[DFT-PBEsol] Ca5Mg4Al (P4/mmm), neutral Al vacancy defect, 40-atom host supercell, chemical potentials taken from the elemental phases: formation energy = 0.79 eV
[DFT (r2SCAN)] (101) BaGe2P2 surface (P42mc), 2 Ge termination above Ge and BaP2, from the bulk band edges: surface electron affinity = 3.56 eV
[HSE06 + SOC] NbCoSn (F-43m): undoped Seebeck coefficient (900 K) = -12 μV/K
[DFT-PBEsol] HfNi2B2 (I4/mmm): density of states within about 0.4 eV of the Fermi level = 0.539 states/eV per atom
[r2SCAN+rVV10] Cu2MgSiTe4 (Pc): calculated band gap = 0.86 eV
[DFT (r2SCAN)] B2 HfRu (Pm-3m): elastic constant (C11) = 409 GPa, elastic constant (C12) = 109 GPa, elastic constant (C44) = 87.8 GPa
[DFT (r2SCAN)] CuAl2O4 (Cm), T = 300 K: frequency below which heat is carried in 100 nm grains (50%) = 87 cm-1, frequency below which heat is carried in 100 nm grains (90%) = 307 cm-1
[vdW-DF-cx] 3R-TaS2 (R3m): barrier to sliding = 1.66 meV/Å², barrier to sliding, at the harder gap if there are two = 1.66 meV/Å²
[DFT (r2SCAN)] Zr2TiZnN (P4/mmm) (remark: metallic, and in good metals electrons carry most of the heat): bulk over shear modulus = 1.82, longitudinal sound speed = 6.48 km/s, transverse sound speed = 3.65 km/s, mean sound speed = 4.06 km/s, Debye temperature = 477 K, minimum lattice thermal conductivity = 1.2 W/(m K)
[r2SCAN+rVV10] AgInTe2 (P-4m2): mean phonon frequency = 102 cm-1, Debye temperature of the mean phonon frequency = 195 K, widest phonon gap = 0 cm-1, zero point energy = 18.9 meV/atom, isochoric specific heat at 298 K = 0.204 J/(g K) [experimental value: AgInTe2 (I-42d): Debye temperature = 156 K (calorimetric, low-temperature heat capacity)]
[r2SCAN with HSE06 band edges] CuHg2BS4 (I-4), Cu vacancy defect: transition level above valence band (0/-1) = 0.03 eV, transition level below conduction band (0/-1) = 1.23 eV
[r2SCAN with HSE06 band edges] Ca2ZrTiSi2O10 (P-1), O vacancy defect, Wyckoff 2i, at 0.27 0.39 0.11 in direct coordinates (remark: further charges may be stable): unpaired electrons (charge +2) = 0.00, unpaired electrons (charge +1) = 1, unpaired electrons (charge 0) = 0.00